When Co6Fe (I4/mmm, #139) is calculated with r2SCAN meta-GGA, the mean Bader charge (Fe) is 0.26 e and the mean Bader charge (Co) is -0.04 e.
We ran HSEsol on Al3Pt2 (I4/mmm, #139) and found that its lowest optical phonon at the zone centre (negative if imaginary) is 80.85 cm⁻¹.
When MgTe (Fm-3m, #225) is calculated with optB88-vdW, the computed band gap is 0.46 eV. Measurements on MgTe (F-43m) find a band gap of 3.6 eV.
We ran r2SCAN meta-GGA on GdRu2Ge2 (I4/mmm) and found that its net magnetic moment is 1.44 μB per atom. Experiment gives GdRu2Ge2 (I4/mmm) a saturation moment per atom of 1.4 μB (in a saturating field, 2 K, vibrating-sample magnetometry).
When the (100) surface of InNb8 (I4/mmm, #139) (19.7 Å film) is calculated with HSE06 hybrid DFT, the work function is 3.84 eV.
When Fe72Co18P10 glass (at.%) is calculated with r2SCAN meta-GGA (remark: a learned potential made the glass; some cells are partly ordered), the harmonic heat capacity (100 K) is 0.244 J/(g K), the harmonic heat capacity (150 K) is 0.333 J/(g K), the harmonic heat capacity (200 K) is 0.380 J/(g K), the harmonic heat capacity (250 K) is 0.406 J/(g K), the harmonic heat capacity (300 K) is 0.422 J/(g K) and the harmonic heat capacity (400 K) is 0.439 J/(g K).
We ran HSE06 + spin-orbit coupling on holes in BaMgO5Y2 (Immm, #71) and found that its Seebeck coefficient at 600 K (doping 1e+18 per cm³) is 804 μV/K, its Seebeck coefficient at 600 K (doping 1e+19 per cm³) is 606 μV/K, its Seebeck coefficient at 600 K (doping 1e+20 per cm³) is 408 μV/K and its Seebeck coefficient at 600 K (doping 1e+21 per cm³) is 210 μV/K.
We ran r2SCAN meta-GGA on F5N2Nb (Imm2, #44) and found that its powder d is 0.40 pm/V, its largest d with pump and harmonic polarised alike is 0.85 pm/V and its Miller ratio is 0.319 pm/V.
When Mg2Rh3Zn (Cmmm, #65) is calculated with r2SCAN meta-GGA, the quadrupole coupling size (Zn) is 1.28 MHz and the highest NQR line (Zn) is 0.338 MHz.
We ran r2SCAN+rVV10 on P63/mmc Ta4AlC3(0001) on R-3c Cr2O3(0001) (remark: this method failed a lab check: work of separation) and found that its work of separation is 2.90 J/m².
When Ga2Te5 (Cmc21, #36) is calculated with r2SCAN and r2SCAN+rVV10 (remark: signs depend on the cell's orientation), the electrons' part of the Pockels coefficient (r33) is 9.83 pm/V, the electrons' part of the Pockels coefficient (r13) is 2.49 pm/V, the electrons' part of the Pockels coefficient (r51) is 3.89 pm/V, the electrons' part of the Pockels coefficient (r42) is 0.03 pm/V and the electrons' part of the Pockels coefficient (r23) is 0.03 pm/V.
When LiYbNb2O6F (I-4m2) is calculated with r2SCAN meta-GGA, the absorption of a small sphere in water (400 to 700 nm) is 1.5 μm²/μm³ and the absorption of a small sphere in water (700 to 1350 nm) is 3.9 μm²/μm³.
When Al substituting for Zn (site 2 of 2) in Cs2Zn3S4 (Ibam) (1 in 12) is calculated with HSE06 hybrid DFT, the substitution energy is 1.33 eV.
When C12H12NaO12Tb (C2221) is calculated with r2SCAN+rVV10, the volume is 10.0 Å³ per atom.
We ran r2SCAN shifted to the HSE06 gap on Cu2Hf3In2Se8 (C2/m, #12) and found that its computed onset above band gap is 0.19 eV, its onset of direct absorption at 10 per μm is 2.39 eV, its direct absorption at 589 nm is 7.6 per μm and its efficiency of an ideal solar cell 0.5 μm thick by direct absorption is 27.7 %.
We ran r2SCAN+rVV10 on Pm-3m HoMg(110) on Fm-3m Al(111), fit 3 and found that its work of separation is 2.24 J/m², its shortest distance across is 2.74 Å and its contact potential is -0.294 eV.